Computed values

1. Rb3La2BiSe6 (C2/m, monoclinic): r²SCAN+rVV10 V/N 33.0 Å³ per atom
2. Be2Cd4SeTe5 (P3m1, trigonal): r2SCAN V/N 29.8 Å³ per atom
3. Li3Zr2NbIrPt2Ga3 (Imm2, orthorhombic): r2SCAN V/N 15.2 Å³ per atom
4. Cs2HgU2Te6 (C2/m, monoclinic): r²SCAN+rVV10 V/N 43.1 Å³ per atom
5. YbHgSn (P6_3mc, hexagonal): r²SCAN-L V/N 25.8 Å³ per atom
6. Ta2Al3 (Fdd2, orthorhombic): r2SCAN V/N 16.0 Å³ per atom
7. MgAlSiP3 (Cc, monoclinic): r2SCAN V/N 20.8 Å³ per atom
8. BeC4O4·4H2O (Cmcm, orthorhombic): r²SCAN+rVV10 V/N 9.7 Å³ per atom
9. AgCd2GaS4 (Pmn2_1, orthorhombic): r2SCAN V/N 23.5 Å³ per atom; vs lab value: volume = 23.30 Å³/atom (293 K, diffraction)
10. Ru3Ir2Ni2 (R-3m, rhombohedral), biaxially strained by +1% in the (10-10) plane: PBEsol V/N 13.1 Å³ per atom
11. TlCeCr2O8 (C2/m, monoclinic): r²SCAN+U V/N 18.3 Å³ per atom
12. Tl3NbO4 (Imm2, orthorhombic), at p = 6 GPa: MACE-MPA-0 (machine-learned potential) V/N 18.9 Å³ per atom
13. NaCaMnH6 (F-43m): r2SCAN V/N 10.1 Å³ per atom
14. NbNiGe (Pnma, orthorhombic): r2SCAN V/N 14.1 Å³ per atom
15. SrVO3 (Cmcm): r²SCAN+U V/N 18.3 Å³ per atom; vs lab value: SrVO3 (Pm-3m): volume = 11.35 Å³/atom (diffraction)
16. Ca2MgRh2Sn3 (Cm): r2SCAN V/N 22.1 Å³ per atom
17. TiMnIr8 (P4/m, tetragonal): PBEsol V/N 13.9 Å³ per atom
18. Ir4Si3 (R-3m): r2SCAN V/N 14.3 Å³ per atom
19. Ba8In8O19 (Cm): r2SCAN V/N 17.4 Å³ per atom
20. magnesium selenite (Pnma, orthorhombic): r2SCAN V/N 11.3 Å³ per atom
21. Ta14WSn (Cmmm, orthorhombic): r2SCAN V/N 18.0 Å³ per atom
22. C7H6N4S (P-1), at 1.5 GPa: PET-OMat-S+D3(BJ) (machine-learned potential) V/N 9.7 Å³ per atom; vs lab value: C7H6N4S (P-1) at ambient pressure: volume = 11.13 Å³/atom (100 K, diffraction)
23. CsCl-type MnPd: HSE03 (remark: not the ground state) V/N 15.7 Å³ per atom; vs lab value: volume = 15.63 Å³/atom (diffraction)
24. N (P63/mmc), at 1.5 GPa: HSE06+D3 V/N 17.7 Å³ per atom